First-principles data

Q: What does r2SCAN with independent particles and HSE06's gap, at long wavelengths give for Li3SrAlTe4 (P-43m)?
A: The independent-particle birefringence Δn in the long-wavelength limit is 0.000 and the static refractive index in the independent-particle approximation is 2.19.

Task: estimate the r2SCAN result for HfVCrGa4 (I-4m2).
Answer: highest magnetic moment on any atom 2.73 μB, saturation magnetisation μ_0M_s 0.00 T and magnitude of the spin polarisation P at the Fermi energy 0.0 %

Task: estimate the PBE result for orthorhombic GdMnO3.
Answer: density ρ 7.31 g/cm³ and crystal binding energy relative to isolated atoms 5.99 eV/atom

Q: What does r2SCAN give for MoSi2-type Ti2Pd (I4/mmm) (+1.5% biaxial strain in the (001) plane)?
A: The average volume per atom is 16.1 A^3/atom.
Measurements on unstrained Ti2Pd (I4/mmm) find a volume of 16.00 Å³/atom (diffraction).

Task: estimate the PBEsol result for ordered Hf0.5Zr0.5C (R-3m).
Answer: bulk resistivity at room temperature 15.3 μΩ-cm

Q: What does VASP (PBEsol with hybrid band edges) give for GaAs doped to 10^20.7 cm⁻³ with beryllium, grown at 500 °C in 10^−1 bar of hydrogen with the anion chemical potential a fraction 0.5 of the way from the anion-poor to the anion-rich limit, and subsequently annealed at 400 °C?
A: The log10 hole carrier concentration (cm-3) is 19.66, the log10 of the compensating charge density in cm⁻³ is 20.18 and the dopant supersaturation is 0.232 eV.

Task: estimate the VASP (PBE+U) result for the lithium–oxygen complex in a film of Ga15In21N36 of thickness 150 nm and dopant density 1×10¹⁷ cm⁻³.
Answer: level position in the gap, E_t − E_VBM 0.7006 eV, log10(τ_SRH) -9.63 s and open-circuit voltage 0.889 V

Q: What does AMSET (r2SCAN's bands fitted to HSE06's, with spin-orbit coupling) give for Cu3TaPdTe4 (P-43m) (temperature: 300, bands: hse06, carriers: electrons, doping: 19)?
A: The inverse electron lifetime due to polar phonons in the impurity-free crystal at 300 K is 12.2 per ps and the Seebeck coefficient calculated with AMSET at 300 K and an electron concentration of 10¹⁹ cm⁻³ is -483 μV/K.

Q: What does PET-OMat, quasi-harmonic to first order (on a structure that the potential relaxed and DFT didn't) give for NdOs2B2 (Fddd)?
A: The mean linear thermal expansivity at 300 K calculated with a machine-learned force field (MLFF) is 5.0 ppm/K, the mean α_L (ML potential, 300–1000 K) is 5.9 ppm/K, the α_a(300 K) from a machine-learned interatomic potential is 5.6 ppm/K, the b-axis CTE at 300 K (ML potential) is 5.3 ppm/K and the coefficient of linear thermal expansion parallel to c at 300 K (machine learning force field) is 4.2 ppm/K.

Task: estimate the r2SCAN result for Rb3Lu2(AsO4)3 (R-3c).
Answer: ε_∞ 2.83, lowest optical phonon frequency ω_opt(Γ) 34 cm^-1 and highest optical phonon frequency for q → 0 including the nonanalytic term 921 cm^-1

Q: What does PBEsol give for NaTaN2 (R-3m) (-1.6% biaxial strain in the (11-20) plane)?
A: The isotropic Poisson ratio (VRH) is 0.218, the polycrystalline longitudinal sound velocity is 6.074 km s⁻¹, the shear sound speed (polycrystalline) is 3.648 km s⁻¹ and the Debye temperature from elastic constants is 533.0 K.

Task: estimate the MS2 result for ordered Sn0.5Ge0.25Si0.25 (P-4m2).
Answer: direction-averaged hole mass m_h (harmonic mean) 0.066 m₀